DFT results

DFT-PBEsol predicts that TiCu2Al (Fm-3m) (-2.4% (111) biaxial strain) has a mean atomic volume of 13 Å^3/atom. Experimentally, unstrained TiCu2Al (Fm-3m) has a volume of 13.66 Å³/atom (diffraction).